First-principles data

We ran DFT-r2SCAN on VPd$_6$Zn$_5$ [Cmmm] and found that its V 3d partial density of states at the Fermi level per eV per V atom is 1.18, its Pd 4d partial density of states at the Fermi level per eV per Pd atom is 0.13 and its Zn 3d partial density of states at the Fermi level per eV per Zn atom is 0.007. We ran r²SCAN-L on Cu$_2$ZnSi$_2$ [C2/m] (under biaxial strain of +2% in the (001) plane, other dimensions fixed) and found that its computed band gap is 0.00 eV. When NbAl [P4/mmm] is calculated with DFT-r2SCAN, the CIELAB lightness is 78, the colour parameter a* is 1, the CIELAB b* is 8 and the metric chroma C*$_{ab}$ is 9. We ran DFT-r2SCAN on Na2MgO2 [Ibam] and found that its magnetic moment is 0.00 μB/atom. We ran r²SCAN+rVV10 on Y$_6$SnAs$_2$Se$_3$ [C2/m] and found that its total DOS at the Fermi energy calculated with SOC is 0.30 per eV per atom. We ran DD-RSH-CAM on O on N's site in spinel Sn3N4 [Fd-3m] and found that its (+/0) thermodynamic transition level above the valence band edge is 1.66 eV and its donor ionization energy (+/0) is 0.00 eV. We ran r²SCAN0 on CaFeSi2O6 [C2/c] and found that its a is 9.794 Å, its b lattice parameter is 8.990 Å, its unit cell dimension c is 5.228 Å and its β angle is 104.71 degrees. Experiment gives it a = 9.851, b = 9.021, c = 5.252 Å (powder XRD, on the paper's own axes). When holes in In3AlN4 [Cm] is calculated with r²SCAN + spin-orbit coupling (remark: The undoped crystal's own electrons and holes change the coefficient by 10 μV/K or more up to 10¹⁹ per cm³ at 900 K, and the second set's often at heavier doping and lower temperature too. Those values, of which some even have their sign reversed, hang on the gap, and on giving electrons and holes the same relaxation time. r2SCAN usually makes a gap too narrow. HSE06 gives these bands a gap of 1.42 eV), the S (300 K, doping 1e+18 cm⁻³) is 518 uV/K, the S (300 K, doping 1e+19 cm⁻³) is 323 uV/K, the S (300 K, doping 1e+20 cm⁻³) is 154 uV/K and the S (300 K, doping 1e+21 cm⁻³) is 91 uV/K. We ran DFT-HSE06 on YSc$_4$InN$_6$ [P3m1] and found that its bulk modulus is 203 GPa. We ran r²SCAN+U on maricite sodium manganese phosphate [Pnma] and found that its average spin moment per Mn atom including induced moments is 5 μB. We ran DFT (LDA) on a (010)-oriented Ag$_3$BrI$_2$ surface [Imm2] (13.5-Å-thick slab) and found that its computed band gap is 1.46 eV. We ran DFT-r2SCAN on rubidium potassium platinum oxide (RbK₂PtO₂) [Pnnm, orthorhombic] and found that its E_above_hull is 0.0 meV per atom, its cohesive energy per atom is 3.40 eV/atom, its calculated density is 4.66 g/cm3 and its formation energy with SOC is -1.091 eV/atom. We ran DFT-PBEsol on Pb2SnSTe2 [I4/mmm] and found that its atomic volume is 30.5 Å³ per atom. We ran r²SCAN+rVV10 on Ca$_3$Te$_2$ [R$\bar{3}$m] and found that its σ$_{abs}$/V for a small spherical nanoparticle in water at λ = 400–700 nm is 6.1 μm²/μm³ and its σ$_{abs}$/V for a small spherical nanoparticle in water at λ = 700–1350 nm is 14 μm²/μm³. When a F-on-S substitution (F$_\text{S}$) in antimony trisulfide [C2/m] (4i site at (0.43, 0, 0.66), under the growth conditions most favorable for the defect) is calculated with r²SCAN+rVV10 with HSE06 band edges, the formation energy (charge +1, Fermi level at VBM) is -0.39 eV and the formation energy (charge -1, Fermi level at VBM) is 2.41 eV. When Cs$_2$NiIClBr$_2$ [Pm] is calculated with DFT-r2SCAN, the bulk modulus is 10 GPa. We ran DFT-r2SCAN on Ta$_2$NbO$_6$ [P4$_2$/mnm] and found that its principal component of the electric field gradient at the tantalum site is 9.93 ×10²¹ V/m², its η$_Q$(Ta) is 0.44, its magnitude of the Ta quadrupole coupling constant is 761 MHz, its highest NQR transition frequency for Ta is 160 MHz, its principal component of the electric field gradient at the niobium site is 11.2 ×10²¹ V/m² and its η$_Q$(Nb) is 0.76. We ran r²SCAN+SOC on a (10$\bar{1}$1)-oriented Ti$_2$Ta surface [P6/mmm] (11.3-Å-thick slab) (remark: doubtful: the cells may differ in a second way, such as a distortion that only some of them made, so their differences needn't come from the stated change) and found that its electronic DOS in a window of about ±0.2 eV centered on the Fermi energy is 1.774 states/eV per atom. When a neutral vacancy on the Zn sublattice (V$_\text{Zn}$) in Sr$_3$ZnCoO$_6$ [C2/c] (Zn-rich) is calculated with r²SCAN+U, the change in net magnetic moment is 0.0 μB. We ran r²SCAN+rVV10 on Tl$_3$Ce$_2$NdS$_6$ [C2/m] and found that its hole effective mass along a is 36 m_0 and its hole effective mass along the b axis is 36 m_0. When Mn$_3$In$_4$Cl$_{10}$ [I4/mmm] is calculated with r²SCAN+U+rVV10, the ⟨q$_{Bader}$⟩(Mn) is 1.46 e, the ⟨q$_{Bader}$⟩(In) is 0.84 e and the ⟨q$_{Bader}$⟩(Cl) is -0.77 e. We ran r²SCAN+rVV10 on BaAl$_2$Se$_4$ [Cccm] and found that its 5p orbital population per Ba atom (occupied states) is 6.0, its DOS-weighted average of E − E$_{VBM}$ over occupied Ba 5p states is -11.99 eV, its 3p orbital population per Al atom (occupied states) is 1.7, its 4p orbital population per Se atom (occupied states) is 4.8 and its DOS-weighted average of E − E$_{VBM}$ over occupied Se 4p states is -1.58 eV. When C$_{10}$H$_{18}$N$_4$O$_6$ [P$\bar{1}$] is calculated with r²SCAN+rVV10, the density of states effective mass for electrons is 9.8 m_0, the effective conduction band density of states (300 K) is 7.7e+20 cm⁻³, the energy difference between the first and second conduction bands is 0.01 eV, the effective mass of holes is 15 m_0, the valence-band density-of-states effective mass is 8.8 m_0 and the effective valence band density of states (300 K) is 6.6e+20 cm⁻³. When a (001)-oriented Sc$_3$PtSi$_3$ surface [Pnma] is calculated with DFT-r2SCAN, the surface energy is 1.64 J/m².